First-principles data

[r2SCAN+D3(BJ)] BiAsTe2S [P2/m, no. 10]: calculated smallest direct gap = 0.455 eV
[HSE06] Ca2SrZr2O7 (calcium strontium zirconium oxide) [I4/mmm, no. 139]: calculated smallest direct gap = 5.056 eV
[r²SCAN] PbPtS3Se [C2/m]: calculated smallest direct gap = 0.184 eV
[HSE06] lanthanum sulfide [C2/m, no. 12]: calculated smallest direct gap = 2.996 eV; vs experimental value: La2S3 (γ, Th3P4-defect structure, I-43d): optical gap 2.8 eV
[rev-vdW-DF2] Ga2Se2S [R3m, no. 160] (remark: doubtful: the cells may differ in a second way, such as a distortion that only some of them made, so their differences needn't come from the stated change): calculated smallest direct gap = 0.883 eV
[r²SCAN] Bi5SbWO12 [P1, no. 1], +4.5% biaxial strain in the (010) plane, other dimensions held: calculated smallest direct gap = 2.869 eV
[r2SCAN+D3(BJ)] HCl [Pnma]: calculated smallest direct gap = 6.487 eV
[PBEsol] ilmenite zinc metastannate: calculated smallest direct gap = 1.522 eV; vs experimental value: optical gap 3.7 eV (at an unstated temperature, by optical absorption)
[HSE06] CdPb5Se6 [C2/m]: calculated smallest direct gap = 1.247 eV
[r²SCAN] zinc oxide [P3m1, no. 156], +1.2% uniaxial strain along [11-20]: calculated smallest direct gap = 1.130 eV; vs experimental value: unstrained ZnO (wurtzite, P63mc): band gap 3.37 eV
[HSE06] Sr2SnTe3Se [Ama2, no. 40]: calculated smallest direct gap = 2.068 eV
[r²SCAN] K3AlP2 (potassium aluminum phosphide) [Ibam, no. 72], +1.6% biaxial strain in the (001) plane: calculated smallest direct gap = 1.145 eV